Simulation summary

1. IrRu(001) surface in Pmma, #51, 4.7 Å thick layer: PBEsol+DMFT γ 4.734 mJ/(mol K²)
2. NbSbZr in I4/mmm, #139: PBEsol+DMFT γ 4.071 mJ/(mol K²)
3. AlMoO$_{2}$ in R$\bar{3}$m, #166: PBEsol+DMFT γ 3.224 mJ/(mol K²)
4. Ge$_{8}$Pd$_{3}$Pt$_{3}$ in P2/m, #10, P2/m atomic arrangement with 0% mixed pairs: PBEsol+DMFT γ 11.56 mJ/(mol K²)
5. YNi3Si2 in P6/mmm: PBEsol+DMFT γ 11.046 mJ/(mol K²)
6. Al$_{12}$Mn in Im$\bar{3}$, #204: PBEsol+DMFT γ 7.62 mJ/(mol K²)
7. Pt$_{2}$S$_{3}$Se$_{3}$Ti in P3m1, #156, (0001) biaxial strain, ε = -4.5%: PBEsol+DMFT γ 2.133 mJ/(mol K²)
8. AsNi$_{5}$Ti in P4/mmm, #123: PBEsol+DMFT γ 9.464 mJ/(mol K²)
9. Co$_{3}$IrSc$_{4}$ in P4/mmm, #123: PBEsol+DMFT γ 12.640 mJ/(mol K²)
10. CuSe$_{2}$Ti$_{3}$Zr$_{3}$ in P$\bar{6}$2m, #189: PBEsol+DMFT γ 13.221 mJ/(mol K²)
11. C$_{10}$H$_{8}$Br$_{2}$F$_{2}$Sb$_{2}$Ni in P$\bar{1}$, #2: PBEsol+DMFT γ 36.38 mJ/(mol K²)
12. CN$_{2}$Nb$_{3}$W in Imm2, #44: PBEsol+DMFT γ 6.447 mJ/(mol K²)
13. Ca$_{2}$Co$_{2}$Mg in C2/m, #12: PBEsol+DMFT γ 42.805 mJ/(mol K²)
14. Cu2PbS2Te in Imm2, at 1.5 GPa: PBEsol+DMFT γ 11.406 mJ/(mol K²)
15. Ir$_{7}$Rh$_{2}$ in P$\bar{3}$1m, #162: PBEsol+DMFT γ 22.527 mJ/(mol K²)
16. STeTi in R$\bar{3}$m, #166, two-dimensional (2D) nanosheet, 2L: PBEsol+DMFT γ 4.182 mJ/(mol K²)
17. Hf$_{3}$S$_{10}$V$_{2}$ in C2/m, #12, two-dimensional (2D) nanosheet, 1L: PBEsol+DMFT γ 48.63 mJ/(mol K²)
18. TaCo3 in P63/mmc, (0001) surface, 6.2 Å film: PBEsol+DMFT γ 36.316 mJ/(mol K²)
19. FeLuMo in Imma, #74: PBEsol+DMFT γ 16.350 mJ/(mol K²)
20. BCo$_{2}$LaSn$_{2}$ in P4/mmm, #123: PBEsol+DMFT γ 22.986 mJ/(mol K²)
21. AuNNi$_{2}$Zn in P4/mmm, #123: PBEsol+DMFT γ 5.975 mJ/(mol K²)
22. TiCrC in P4/nmm: PBEsol+DMFT γ 2.484 mJ/(mol K²)
23. IrRh in R$\bar{3}$m, #166: PBEsol+DMFT γ 6.190 mJ/(mol K²)
24. Al$_{7}$Co$_{2}$Fe$_{2}$ in C2/m, #12: PBEsol+DMFT γ 39.41 mJ/(mol K²)
25. CoRh$_{2}$Ru(110) surface in P4/mmm, #123, 7.5 Å thick layer: PBEsol+DMFT γ 46.52 mJ/(mol K²)
26. Cr$_{3}$OsS$_{4}$ in P$\bar{1}$, #2: PBEsol+DMFT γ 12.416 mJ/(mol K²)
27. Ni$_{2}$RhTe$_{6}$(10$\bar{1}$0) surface in P$\bar{3}$1m, #162, 5.8 Å thick layer: PBEsol+DMFT γ 26.676 mJ/(mol K²)
28. Rh$_{3}$Ta in P6$_{3}$/mmc, #194: PBEsol+DMFT γ 6.736 mJ/(mol K²)
29. Mo$_{2}$Nb$_{3}$Si$_{2}$V in Pmm2, #25: PBEsol+DMFT γ 11.736 mJ/(mol K²)
30. Ni$_{7}$Zr in P$\bar{6}$m2, #187: PBEsol+DMFT γ 61.624 mJ/(mol K²)
31. As$_{2}$CrZr$_{6}$ in P$\bar{6}$2m, #189: PBEsol+DMFT γ 20.763 mJ/(mol K²)
32. AsNb in P4/nmm, #129: PBEsol+DMFT γ 2.266 mJ/(mol K²) [experimental value: AsNb (I41md): Sommerfeld coefficient 0.09 mJ/(mol K²) (below 7 K, by thermal relaxation calorimetry, on three single crystals together)]